L-antimony(III) oxyfluoride was studied in r2SCAN+rVV10 (remark: without LO-TO splitting), where its highest zone-center phonon equals 619 cm-1.

Within r²SCAN, Sc$_2$Ni [#12] is found to have a mean Bader charge (Sc) of 1.06 e and a mean Bader charge (Ni) of -2.12 e.

Within r²SCAN, L12 ZrRh$_3$ (no spin) is found to have a formation energy of -0.74 eV/atom.

Within r2SCAN + spin-orbit coupling, mobile electrons in TaCl$_4$ (tantalum tetrachloride) [#12] (remark: The undoped crystal's own electrons and holes change the coefficient by 10 μV/K or more up to 10¹⁸ per cm³ at 900 K, and the second set's often at heavier doping and lower temperature too. Those values hang on the gap, and on giving electrons and holes the same relaxation time. r2SCAN usually makes a gap too narrow. HSE06 gives these bands a gap of 2.09 eV) is found to have a Seebeck coefficient at 600 K (doping 1e+18 per cm³) of -708 μV/K, a Seebeck coefficient at 600 K (doping 1e+19 per cm³) of -510 μV/K, a Seebeck coefficient at 600 K (doping 1e+20 per cm³) of -313 μV/K and a Seebeck coefficient at 600 K (doping 1e+21 per cm³) of -124 μV/K.

AuF$_3$ (gold(III) fluoride) [#182] was studied in r²SCAN, where its density equals 7.299 g/cm³, its mean distance to the nearest neighbour equals 2.088 Å, its lattice constant a equals 5.090 Å, its lattice constant c equals 5.151 Å and its mean distance from the Au site to its 6 nearest neighbours equals 2.088 Å. Experimentally, AuF3 (P6122) has a density of 6.75 g/cm³ (293 K).

Within r²SCAN, Bi$_4$Cu$_3$V$_2$O$_{14}$ [#2] is found to have a distance to the next valence band of its spin of 0.20 eV.

CaMgCo$_2$F$_8$ [#65] was studied in r2SCAN+U, where its magnetic moment equals 0.00 μB/atom.

Within r²SCAN, LiAgF$_2$ [#12] is found to have a calculated band gap of 2.20 eV.

Within r²SCAN, ferroelectric rubidium dihydrogen phosphate [#43] is found to have a vibrational free energy (50 K) of 134 meV/atom, a vibrational free energy (100 K) of 131 meV/atom, a vibrational free energy (200 K) of 121 meV/atom, a vibrational free energy (298 K) of 106 meV/atom, a vibrational free energy (600 K) of 31 meV/atom and a vibrational free energy (1000 K) of -112 meV/atom.

Within r2SCAN with HSE06 band edges, interstitial As (As$_{i}$) in GaAl$_2$As$_3$ [#9] (in the growth that favours it most) (remark: further charges may be stable) is found to have a formation energy with Fermi level at valence band top (charge +3) of 2.82 eV, a formation energy with Fermi level at valence band top (charge +2) of 3.04 eV, a formation energy with Fermi level at valence band top (charge +1) of 3.03 eV, a formation energy with Fermi level at valence band top (charge 0) of 3.70 eV and a formation energy with Fermi level at valence band top (charge -1) of 4.79 eV.

Ta$_2$NiSe$_7$ [#12] was studied in r2SCAN+rVV10, where its bulk modulus equals 39 GPa.

Within HSE, Cs$_3$TlMn$_2$Cl$_9$ [#164] is found to have a sizes of the largest moments within atomic spheres (Mn) of 4.40 μB and a sizes of the largest moments within atomic spheres (Tl) of 0.24 μB.

Within r2SCAN with hybrid band edges, after melting in r2SCAN, amorphous Zr0.7Si0.3O2 on Si (remark: this method failed its lab check) is found to have an electron barrier of 1.53 eV and a hole barrier of 3.577 eV.

Ti2Ir5ZnB2 [P4/mbm] was studied in r²SCAN, where its largest spin moment within a sphere equals 0.34 μB and its best other order less best altermagnet equals -3.6 meV per magnetic atom.

Within r²SCAN, Rh$_3$Cu$_5$ [#166] is found to have a bulk modulus of 196 GPa.

LaTaN$_2$O [#26] was studied in DD-RSH-CAM, where its calculated band gap equals 2.23 eV. In the lab, LaTaN2O (C2/m) shows a band gap of 1.99 eV (powder, diffuse reflectance).

La$_6$PtAs$_2$ [#189] was studied in r2SCAN+rVV10, where its calculated band gap equals 0.00 eV.

NiPtAl$_2$ [#123] (+4.5% shear strain between [100] and [001]) was studied in LDA, where its calculated band gap equals 0.00 eV.

Within r2SCAN+rVV10, Ba$_4$AuGa [#123] is found to have a calculated band gap with spin-orbit coupling of 0.00 eV.

Within HSE06+D3, ordered Hf$_{0.8}$Zr$_{0.2}$SSe [#156] is found to have a volume of 24.3 Å³/atom.

Y2C electride [R-3m] (+1.5% shear strain between [11-20] and [1-100]) was studied in HSE, where its density of states within about 0.2 eV of the Fermi level equals 0.564 states/eV per atom, its mean Fermi velocity equals 2.259 10⁵ m/s, its energy relative to the unstrained cell equals 0.954 meV/atom and its shear stress equals 0.884 GPa.

Within r²SCAN, NdAgPb [#186] is found to have a bulk modulus of 67 GPa.

BaMgPt$_2$In [#119] was studied in r²SCAN, where its field gradient Vzz (Ba) equals 9.16 ×10²¹ V/m², its field gradient's asymmetry (Ba) equals 0.00, its quadrupole coupling size (Ba) equals 52.3 MHz, its highest NQR line (Ba) equals 26.1 MHz, its field gradient Vzz (Mg) equals 0.50 ×10²¹ V/m² and its field gradient's asymmetry (Mg) equals 0.00.

Within r2SCAN+rVV10, RbScSnI6 [P312] is found to have a hole mass (in the ab plane) of 4.8 m_e and a hole mass (along c) of 4.6 m_e.

Rh$_2$GaSi [#123] was studied in r²SCAN, where its field gradient Vzz (Rh) equals 1.16 ×10²¹ V/m², its field gradient's asymmetry (Rh) equals 0.00, its field gradient Vzz (Ga) equals -4.92 ×10²¹ V/m², its field gradient's asymmetry (Ga) equals 0.00, its quadrupole coupling size (Ga) equals 20.4 MHz and its highest NQR line (Ga) equals 10.2 MHz.

PtCu5 [C2/m] was studied in r²SCAN, where its interband ε2 (0.5 eV) equals 52, its interband ε2 (0.75 eV) equals 30, its interband ε2 (1 eV) equals 32, its interband ε2 (1.25 eV) equals 23, its interband ε2 (1.5 eV) equals 20 and its interband ε2 (2 eV) equals 15.

Within HSE06+D3(BJ), Bi3ScSe3Te3 [R3m] is found to have a calculated band gap of 1.21 eV.

Within r2SCAN+rVV10, a-Si–B–O–N (38.4 at.% Si, 3.8 at.% B, 8.7 at.% O and 49.2 at.% N) (remark: a learned potential made the glass) is found to have a density of 2.922 g/cm³, a Young's modulus of 226.480 GPa, a mean coordination of the cations of 3.953, a mean bond length of 1.710 Å and a formation energy of -1.279 eV/atom.

Within r²SCAN, Y$_4$SnCBi [#63] is found to have a field gradient Vzz (Sn) of -7.14 ×10²¹ V/m², a field gradient's asymmetry (Sn) of 0.04, a field gradient Vzz (C) of 0.73 ×10²¹ V/m², a field gradient's asymmetry (C) of 0.04, a field gradient Vzz (Bi) of -17.4 ×10²¹ V/m² and a field gradient's asymmetry (Bi) of 0.12.

Within r2SCAN + spin-orbit coupling, Cs$_2$BeCrSe$_4$ [#70] is found to have a magnetic anisotropy constant of 0.012 MJ/m³, a magnetic anisotropy energy of 0.019 meV per magnetic atom and a spin magnetisation of 0.09 T.

Ir$_2$Co$_4$PtGeSi$_4$ [#107] was studied in MS1 (remark: doubtful: it includes the strain energy of another functional's geometry), where its formation energy equals -0.34 eV/atom.

YPdGa$_3$ [#62] was studied in r²SCAN, where its mean interband ε2 from 800 to 2500 nm equals 38.